Q: What does PBEsol+DMFT give for VPd5 (Cmmm, no. 65) (-0.8% biaxial strain in the (100) plane)?
A: The electronic specific heat coefficient C_el/T is 31.638 mJ/(mol K²).

Task: estimate the PBEsol+DMFT result for TiNbC (R-3m, no. 166).
Answer: electronic specific heat coefficient C_el/T 4.704 mJ/(mol K²)

Q: What does PBEsol+DMFT give for ZrTiSi (Fmmm, no. 69)?
A: The electronic specific heat coefficient C_el/T is 5.595 mJ/(mol K²).

Q: What does PBEsol+DMFT give for Pt2Co4NiIr3Al10 (Cm)?
A: The electronic specific heat coefficient C_el/T is 42.56 mJ/(mol K²).

Task: estimate the PBEsol+DMFT result for TaCoPtZn (I-4m2).
Answer: electronic specific heat coefficient C_el/T 4.440 mJ/(mol K²)

Task: estimate the PBEsol+DMFT result for YNi4P2 (P42/mnm, no. 136).
Answer: electronic specific heat coefficient C_el/T 13.678 mJ/(mol K²)

Q: What does PBEsol+DMFT give for Ti2Al3Pt3 (R-3m, no. 166) (1 + 1 superlattice)?
A: The electronic specific heat coefficient C_el/T is 13.144 mJ/(mol K²).

Task: estimate the PBEsol+DMFT result for Sr2IrPdN2 (Pmmm).
Answer: electronic specific heat coefficient C_el/T 7.830 mJ/(mol K²)

Task: estimate the PBEsol+DMFT result for MoAu3Te4 (P-43m, no. 215).
Answer: electronic specific heat coefficient C_el/T 31.488 mJ/(mol K²)

Q: What does PBEsol+DMFT give for Sr3CaRu4P4 (I4mm)?
A: The electronic specific heat coefficient C_el/T is 18.59 mJ/(mol K²).

Task: estimate the PBEsol+DMFT result for MoAlSi (Fdd2).
Answer: electronic specific heat coefficient C_el/T 4.608 mJ/(mol K²)

Task: estimate the PBEsol+DMFT result for BaNi3 (R-3m).
Answer: electronic specific heat coefficient C_el/T 27.944 mJ/(mol K²)

Task: estimate the PBEsol+DMFT result for CoAg2CuSn4 (P3m1, no. 156).
Answer: electronic specific heat coefficient C_el/T 9.640 mJ/(mol K²)

Q: What does PBEsol+DMFT give for rutile-type RuO2?
A: The electronic specific heat coefficient C_el/T is 14.076 mJ/(mol K²).
In the lab, RuO2 (P42/mnm) shows a Sommerfeld coefficient of 5.13 mJ/(mol K²) (from 1.1 to 10 K, from the heat capacity, on a single crystal).

Q: What does PBEsol+DMFT give for VSe2 (R3m, no. 160)?
A: The electronic specific heat coefficient C_el/T is 12.945 mJ/(mol K²).

Task: estimate the PBEsol+DMFT result for β-FeB (Pnma).
Answer: electronic specific heat coefficient C_el/T 19.968 mJ/(mol K²)
In experiments on it, the Sommerfeld coefficient is 10.33 mJ/(mol K²).

Task: estimate the PBEsol+DMFT result for PdNi5Te6Se2 (R3m, no. 160) (at 0.5 GPa).
Answer: electronic specific heat coefficient C_el/T 30.00 mJ/(mol K²)

Q: What does PBEsol+DMFT give for Ni4Zn(110) (I4/m, no. 87) (11.8 Å film)?
A: The electronic specific heat coefficient C_el/T is 67.20 mJ/(mol K²).

Q: What does PBEsol+DMFT give for La2Ni2I (P-6m2, no. 187)?
A: The electronic specific heat coefficient C_el/T is 11.385 mJ/(mol K²).

Q: What does PBEsol+DMFT give for V4Ga2CN (P-3m1, no. 164)?
A: The electronic specific heat coefficient C_el/T is 14.600 mJ/(mol K²).

Task: estimate the PBEsol+DMFT result for ordered W0.5Mo0.5Rh (I4/mmm, no. 139).
Answer: electronic specific heat coefficient C_el/T 2.624 mJ/(mol K²)

Task: estimate the PBEsol+DMFT result for Hf2Ti2CN3 (Pmmm).
Answer: electronic specific heat coefficient C_el/T 7.048 mJ/(mol K²)

Q: What does PBEsol+DMFT give for TaRu4Au (F-43m, no. 216)?
A: The electronic specific heat coefficient C_el/T is 26.358 mJ/(mol K²).

Q: What does PBEsol+DMFT give for a film with its surfaces parallel to the (100) planes of CaNiCN (about 9 Å thick (on the ordered crystal's own axes))?
A: The electronic specific heat coefficient C_el/T is 2.664 mJ/(mol K²).